Calculated properties

## CoPtGeSi3 [R3m, No. 160]
r²SCAN results
atomic volume: 14.7 Å^3/atom

## calcium europium antimonide (CaEuSb) [I4/mmm, No. 139]
r2SCAN+rVV10 results
atomic volume: 32.3 Å^3/atom

## Hf-Rh-Au compound Hf2RhAu3 [P4mm, No. 99], under uniaxial strain of +1% in the [110] direction
LDA results
atomic volume: 17.1 Å^3/atom

## Fe-Pt-Pd compound Fe3PtPd2 [Pmmm, No. 47]
GGA-PBEsol results
atomic volume: 13.3 Å^3/atom

## Mg3MnTe4 [P-4m2]
r2SCAN+rVV10 results
atomic volume: 32.8 Å^3/atom

## CeSb3S6 [P21/m]
r2SCAN+rVV10 results
atomic volume: 25.2 Å^3/atom

## Eu5Cd2Sb5F [Cmcm, No. 63]
r2SCAN+rVV10 results
atomic volume: 28.1 Å^3/atom
expt.: volume 29.02 Å³/atom (120 K, diffraction)

## platinum indium antimonide (Pt6InSb) [P4/mmm, No. 123]
GGA-PBEsol results
atomic volume: 16.1 Å^3/atom

## strontium zinc oxide (SrZn7O8) [P3m1, No. 156]
r²SCAN results
atomic volume: 12.8 Å^3/atom

## Ta-Ru compound Ta15Ru [Pm-3m, No. 221]
r²SCAN results
atomic volume: 17.7 Å^3/atom

## KNO2 [P21/c, No. 14]
r²SCAN results
atomic volume: 17.6 Å^3/atom
expt.: KNO2 (Cm): volume 18.41 Å³/atom (diffraction)

## Ba3Pt3Al2ZnIn3 [Cm, No. 8]
GGA-PBEsol results
atomic volume: 25.9 Å^3/atom